1. BaAl2Ga2O7 (P6_3/m): DFT-PBEsol volume 12.2 Å³ per atom
2. In6Ga2As5Sb3 (Cm), neutral antimony vacancy (V_Sb) (site 1 of 3), 32-atom host supercell: DFT (LDA) (remark: doubtful) net spin moment of the cell 0.316 μB, largest spin moment on one atom 0.094 μB
3. Ca4PtCu (C2/c): DFT-r2SCAN states at the Fermi level per eV per atom of its element (Ca 3d) 0.42, states at the Fermi level per eV per atom of its element (Pt 5d) 0.10, states at the Fermi level per eV per atom of its element (Cu 3d) 0.037
4. TlHgCl3 (Pnma): RPBE (remark: it relaxed far from the starting structure) formation energy -0.79 eV per atom
5. MgPd5Ga (P4/mmm): DFT-r2SCAN volume 15.8 Å³ per atom
6. Zn3Al (I4/mmm), neutral aluminum vacancy (V_Al), 32-atom simulation cell, Zn-rich chemical potentials: SevenNet-l3i5 (machine-learned potential) formation energy 0.07 eV
7. Hf5ZrN5 (C2/m): DFT-r2SCAN shear modulus 141 GPa, Young's modulus 356 GPa, Poisson ratio 0.26, density 12.5 g/cm³, hydrostatic bulk modulus 247 GPa, universal anisotropy index 0.05
8. Bi3InO6 (R-3): DD-r2SCANH with spin-orbit coupling excess of the least direct gap over the band gap by DD-r2SCANH 0.00 eV
9. junction between Hg0.6875Zn0.3125Te and MgTe grown on CdTe(001): HSE06 with spin–orbit coupling electron barrier from the first layer into the second 1.72 eV, hole barrier from the first layer into the second 1.04 eV, computed first layer's gap 0.176 eV, computed second layer's gap 2.93 eV
10. beta-Ga2O3 (C2/m), Al on Ga's site next to a vacancy of Ga: DFT-r2SCAN (remark: Al_Ga–v_Ga can rearrange into a lower defect; v_Ga can rearrange into a lower defect) binding energy (positive if they attract) (Al_Ga(0) + v_Ga(0) → Al_Ga–v_Ga(0)) 0.12 eV, binding energy (positive if they attract) (Al_Ga(0) + v_Ga(-1) → Al_Ga–v_Ga(-1)) 0.03 eV, binding energy (positive if they attract) (Al_Ga(0) + v_Ga(-3) → Al_Ga–v_Ga(-3)) 0.05 eV
11. Ag2CdSnSeS3 (Cm), sulfur vacancy (V_S), 4b (0.37, 0.26, 0.24): r2SCAN+rVV10 with HSE06 band edges (remark: further charges may be stable) emission width at 300 K (hole capture at charge +1) 0.25 eV
12. CaMnSiO4(OH) (P212121): r2SCAN+U elastic constant (C44) 61.2 GPa, elastic constant (C55) 72.8 GPa, elastic constant (C66) 50.2 GPa
13. B1 holmium phosphide: r2SCAN with spin–orbit coupling (remark: The undoped crystal's own electrons and holes change the coefficient by 10 μV/K or more up to 10²⁰ per cm³ at 300 K, up to 10²¹ at 600 K and up to 10²¹ at 900 K, and the second set's often at heavier doping and lower temperature too. Those values, of which some even have their sign reversed, hang on the overlap, and on giving electrons and holes the same relaxation time. r2SCAN can close a real gap. In the DFT code and without spin-orbit coupling, HSE06 gives these bands no gap) undoped Seebeck coefficient (300 K) -4 μV/K, undoped Seebeck coefficient (600 K) -9 μV/K, undoped Seebeck coefficient (900 K) -13 μV/K
14. C10H18O7 (P21): r2SCAN+rVV10 electrons per atom (filled shells, C 2p) 2.7, band centre from the valence band top (filled shells, C 2p) -4.90 eV, electrons per atom (filled shells, H 1s) 0.7, band centre from the valence band top (filled shells, H 1s) -4.98 eV, electrons per atom (filled shells, O 2p) 4.6, band centre from the valence band top (filled shells, O 2p) -3.44 eV
15. Hf7SiO16 (P1): DFT-r2SCAN elastic constant (C24) -22.4 GPa, elastic constant (C25) -0.6 GPa, elastic constant (C26) -14.6 GPa, elastic constant (C34) -10.8 GPa, elastic constant (C35) -5.6 GPa, elastic constant (C36) -34.2 GPa
16. HfMn2As2 (I4/mmm), (110) plane strained biaxially by +1%: MS1 computed band gap 0.00 eV
17. Cu3AsS4 (P-43m): DFT-r2SCAN formation energy -0.27 eV per atom; vs experiment: Cu3AsS4 (Pmn21): formation enthalpy = -172.2 kJ/mol (powder, 298 K, EMF)
18. Ba3ScB9O18 (P6_3/m): DFT-r2SCAN electrons per atom (filled shells, O 2p) 5.0, band centre from the valence band top (filled shells, O 2p) -2.73 eV
19. RbCe(SO4)2·H2O (P21/c): r2SCAN+U shear modulus 18.6 GPa, Young's modulus 47.1 GPa, Poisson ratio 0.27, density 3.55 g/cm³, hydrostatic bulk modulus 29.0 GPa, universal anisotropy index 1.1
20. Li2FeSiO4 (lithium iron silicate) (Pmn2_1): HSE06, on the structure from r2SCAN+U, of the electrons alone, at long wavelengths birefringence 0.040, refractive index 1.707
21. Ca2BiIrO6 (P2_1/c): DFT-r2SCAN sizes of spin moments (with spin-orbit coupling, Ir) 0.64 μB
22. sphalerite-type copper(I) fluoride: optB88-vdW magnetic moment 0.00 μB per atom
23. SrSF (Cmce): DFT-r2SCAN electrons per atom (filled shells, S 3p) 4.7, band centre from the valence band top (filled shells, S 3p) -3.11 eV, electrons per atom (filled shells, F 2p) 5.8, band centre from the valence band top (filled shells, F 2p) -5.94 eV
24. KNaAuSb (Amm2): r2SCAN+rVV10 computed least direct gap with spin-orbit coupling 0.83 eV